First-principles data

compound & symmetry & system & theory & remark & result & measured \\
\hline
trigonal ordered In$_{0.5}$Ga$_{0.5}$As & P3m1, #156 & Vac$_{\mathrm{As}}^{0}$ defect (site 3 of 6), supercell of 48 atoms & PBEsol & - & calculated electronic gap between occupied and empty levels 0.000 eV & - \\
monoclinic Hf$_{2}$Sn$_{2}$S$_{3}$Se$_{5}$ & Pm, #6 & Vac$_{\mathrm{Se}}^{0}$ defect (site 4 of 5), supercell of 24 atoms & PBE & - & calculated electronic gap between occupied and empty levels 0.000 eV & - \\
trigonal CdZnSSe & P3m1, #156 & Bi$_{\mathrm{Se}}$ defect (next to 3 Cd and 1 Zn), 1-in-8 replacement & HSE06 & doubtful: the step to a band edge, which was taken from another method's bands, may not hold here & calculated electronic gap between occupied and empty levels 0.000 eV & - \\
monoclinic In$_{3}$Ga$_{2}$As$_{3}$Sb$_{2}$ & Cm, #8 & In$_{\mathrm{Sb}}^{0}$ defect (next to 3 Ga and 1 In), supercell of 30 atoms & PBE & - & calculated electronic gap between occupied and empty levels 0.000 eV & - \\
tetragonal ordered Mg$_{0.25}$Zn$_{0.75}$O & P$\bar{4}$m2, #115 & P$_{\mathrm{O}}$ defect (next to 4 Zn), 1-in-16 replacement & PBEsol & - & calculated electronic gap between occupied and empty levels 0.000 eV; calculated largest energy gap near the Fermi level 0.228 eV & Mg0.25Zn0.75O (alloy, wurtzite, P63mc): band gap 3.8 eV (film, 300 K, optical absorption) \\
Bi2Sb2SeTe5 & Cm & Sn substituting for Bi (site 1 of 2), 1 in 6 & LDA & - & calculated electronic gap between occupied and empty levels 0.000 eV & - \\
rhombohedral ordered Ge$_{0.1}$Si$_{0.9}$ & R3m, #160 & Ga$_{\mathrm{Si}}$ defect (site 5 of 9), 1-in-36 replacement & PBEsol0 & - & calculated electronic gap between occupied and empty levels 0.000 eV & - \\
YSc7N8 & R-3m & O substituting for N (site 4 of 4), 12.5% O & PW91 & - & calculated electronic gap between occupied and empty levels 0.000 eV & - \\
monoclinic ordered GeS$_{0.5}$Te$_{0.5}$ & Pm, #6 & - & PBE & - & calculated electronic gap between occupied and empty levels 0.000 eV & - \\
CuAu-ordered GaP$_{0.5}$As$_{0.5}$ & - & N$_{\mathrm{P}}$ defect, 25% N doping & r²SCAN & - & calculated electronic gap between occupied and empty levels 0.000 eV & - \\
trigonal ordered InP$_{0.75}$Sb$_{0.25}$ & P3m1, #156 & Vac$_{\mathrm{In}}^{0}$ defect (site 3 of 4), supercell of 32 atoms & r²SCAN & doubtful: the moment doesn't fit the electron count, so bands are partly filled on this k-mesh & calculated electronic gap between occupied and empty levels 0.000 eV & - \\
trigonal ordered SnS$_{1.25}$Se$_{0.75}$ & P3m1, #156 & Bi$_{\mathrm{Sn}}$ defect (site 4 of 4), 8.33% Bi doping & r2SCAN+rVV10 & - & calculated electronic gap between occupied and empty levels 0.000 eV & - \\
In2GaPAs2 & P3m1 & neutral P-on-Ga antisite, 24-atom cell & LDA & - & calculated electronic gap between occupied and empty levels 0.000 eV & - \\
graphite (C) & P6$_{3}$/mmc, #194 & Vac$_{\mathrm{C}}^{0}$ defect (site 2 of 2), supercell of 48 atoms & LDA & - & calculated electronic gap between occupied and empty levels 0.000 eV & - \\
InN & - & O$_{\mathrm{N}}$ defect, 12.5% O doping & r²SCAN & - & calculated electronic gap between occupied and empty levels 0.000 eV & - \\
hexagonal KMo$_{3}$Se$_{3}$ & P6$_{3}$/m, #176 & Vac$_{\mathrm{K}}^{0}$ defect, supercell of 28 atoms & r²SCAN & - & calculated electronic gap between occupied and empty levels 0.000 eV & - \\